Task: estimate the r²SCAN+rVV10 result for Rb3Pb2CeSe6 in C2/m.
Answer: cell volume per atom 32.1 A^3/atom

Task: estimate the PBEsol result for FeCoPd6 in P4/mmm (at 5 GPa).
Answer: cell volume per atom 13.5 A^3/atom

Task: estimate the r2SCAN result for Cr5CoGa3 in I4mm.
Answer: cell volume per atom 13.2 A^3/atom

Task: estimate the r²SCAN+D4 result for Li4H2Te3 in P-3m1.
Answer: cell volume per atom 23.1 A^3/atom

Task: estimate the PBEsol result for La6Al3Zn2Cd in Cmmm.
Answer: cell volume per atom 26.3 A^3/atom

Task: estimate the PBEsol result for SnPdTe3Se in P3m1.
Answer: cell volume per atom 25.5 A^3/atom

Q: What does r2SCAN give for Ba2RhPtIn4 in Amm2?
A: The cell volume per atom is 26.6 A^3/atom.

Q: What does HSE06 give for AgZnGaS3 in I-42d?
A: The cell volume per atom is 21.1 A^3/atom.

Q: What does PET-OMat-S (machine-learned potential) give for Pb2CdS3 in Immm?
A: The cell volume per atom is 25.0 A^3/atom.

Q: What does HSE06 give for Li3Nb2VCo3Al3 in Imm2?
A: The cell volume per atom is 12.4 A^3/atom.

Q: What does PBEsol give for MgHg2ZnTe4 in Pmm2 (remark: doubtful: two programs disagree under PBEsol)?
A: The cell volume per atom is 32.5 A^3/atom.

Q: What does HSE06 give for Mn2ReFeB4 in Pm?
A: The cell volume per atom is 9.2 A^3/atom.

Q: What does r2SCAN give for Li2BaGeS4 in I-42m?
A: The cell volume per atom is 22.6 A^3/atom.

Task: estimate the r2SCAN result for Y3Cu4P4O2 in I4/mmm.
Answer: cell volume per atom 15.2 A^3/atom

Q: What does r2SCAN give for HfCu2Zn4 in I4/mmm?
A: The cell volume per atom is 14.1 A^3/atom.

Q: What does r2SCAN give for Zr8C3N4 in C2/m?
A: The cell volume per atom is 13.3 A^3/atom.

Q: What does PBEsol give for LaPd4Al3 in C2/m (-2% biaxial strain in the (0001) plane) (remark: doubtful: it relaxed to a cell whose proportions differ from the given one's by over 8%)?
A: The cell volume per atom is 17.0 A^3/atom.

Q: What does r²SCAN+U give for Ni4(AsO4)(PO4)F2 in P21/c?
A: The cell volume per atom is 11.1 A^3/atom.

Task: estimate the PBEsol result for NaAg2AlF6 in Fm-3m.
Answer: cell volume per atom 12.5 A^3/atom

Task: estimate the r2SCAN result for Na10SrSi12 in I-43m.
Answer: cell volume per atom 23.2 A^3/atom

Task: estimate the r2SCAN result for rorisite (CaFCl) in P4/nmm (-1.2% biaxial strain in the (001) plane).
Answer: cell volume per atom 17.1 A^3/atom
Experimentally, unstrained CaFCl (P4/nmm) has a volume of 17.23 Å³/atom (diffraction).

Q: What does r²SCAN+rVV10 give for RbSbTeSe in P1?
A: The cell volume per atom is 37.0 A^3/atom.

Q: What does MS-PBEl give for rock-salt lanthanum monoarsenide?
A: The cell volume per atom is 29.7 A^3/atom.
As measured, LaAs (Fm-3m) has a volume of 29.09 Å³/atom (diffraction).

Q: What does r²SCAN+U give for K3WF8 in Cmc21?
A: The cell volume per atom is 15.3 A^3/atom.